Cr₂Ti (Fd3̄m, no. 227); PET-OMat-S (machine-learned potential); lowest Γ-point phonon frequency excluding acoustic modes (imaginary reported as negative): 230.9 cm⁻¹
La₂O₂Te(101) with a TaC(100) overlayer; r2SCAN+rVV10; minimum interfacial distance: 1.95 Å; interface dipole potential: 1.51 eV
ZrTi2O6 (Cm), electrons; HSE06 + SOC; S at carrier concentration 1e+18 cm⁻³ and T = 600 K: -719 μV/K; S at carrier concentration 1e+19 cm⁻³ and T = 600 K: -521 μV/K; S at carrier concentration 1e+20 cm⁻³ and T = 600 K: -324 μV/K; S at carrier concentration 1e+21 cm⁻³ and T = 600 K: -137 μV/K
FeSbO₂At (P2₁/m, no. 11); r2SCAN+rVV10; mean Fe spin magnetic moment including the spin polarization it induces: 4 Bohr magnetons
CuRu₂Sc₃ (P4/mmm, no. 123); PET-OMat-S (machine-learned potential) (remark: without LO-TO splitting); highest optical phonon frequency at Γ: 278 cm⁻¹
KCd(CO3)F (P-6c2), electrons; r2SCAN + SOC; S at carrier concentration 1e+18 cm⁻³ and T = 600 K: -508 μV/K; S at carrier concentration 1e+19 cm⁻³ and T = 600 K: -312 μV/K; S at carrier concentration 1e+20 cm⁻³ and T = 600 K: -136 μV/K
FeNiTeO₆ (P4₂nm, no. 102); r2SCAN+U; main component V_zz of the EFG tensor at Te: 6.41 ×10²¹ V/m²; asymmetry parameter η of the Te EFG tensor: 0.78
bismuth diselenide (C2/m, no. 12), Se-site P, 4i site at (0.42, 0, 0.04); r2SCAN+rVV10 with HSE06 band edges (remark: further charges may be stable); (−/3+) transition level above the valence band: 0.47 eV; (−/3+) transition level below the conduction band: 0.32 eV
PdFr₂S₂ (Immm, no. 71); r2SCAN+rVV10; energy above hull (E_hull): 0.0 meV/atom; density ρ: 6.86 g/cm3; formation energy with SOC: -1.024 eV/atom
MoYBa₂O₆ (C2/m, no. 12); r2SCAN+U and HSE06; static dielectric constant ε_0: 35.2
aluminium nitride, pair made of Al-site Y and Al-site Li; PBE0 (remark: the host may rearrange around Li_Al–Y_Al(+1)); metastable (0/+) donor level above the valence band: 1.51 eV
fluorite-type nickel disilicide, under biaxial strain of -0.75% in the (110) plane; HSE06; atomic volume: 12.9 Å³/atom [observed: unstrained NiSi2 (Fm-3m): volume = 13.17 Å³/atom (diffraction)]
ordered Mg₀.₈Zn₀.₂In (P4/mmm, no. 123); r²SCAN; main component V_zz of the EFG tensor at Zn: -0.88 ×10²¹ V/m²; asymmetry parameter η of the Zn EFG tensor: 0.00; magnitude of C_Q(Zn): 2.59 MHz; maximum zinc nuclear quadrupole resonance (NQR) frequency: 0.778 MHz
PtScLiGe (F4̄3m, no. 216); r²SCAN; theoretical band gap E_g: 1.16 eV
SnTi₃ (Pmmn, no. 59); PBEsol; atomic volume: 17.3 Å³/atom
Ru₂Ba₃O₉ (R3̄c, no. 167), temp. 600 K; r²SCAN; frequency at 50% cumulative lattice thermal conductivity for 100 nm grains: 45 cm⁻¹; frequency at 90% cumulative lattice thermal conductivity for 100 nm grains: 208 cm⁻¹